The ionization energy is 6.11 eV for calcium (Ca), 6.20 eV for Bk, 6.77 eV for chromium (Cr), 5.14 eV for sodium (Na), 12.13 eV for xenon (Xe), 6.37 eV for Es, 5.86 eV for terbium (Tb), 5.38 eV for actinium (Ac), 6.76 eV for niobium (Nb) and 7.42 eV for lead (Pb).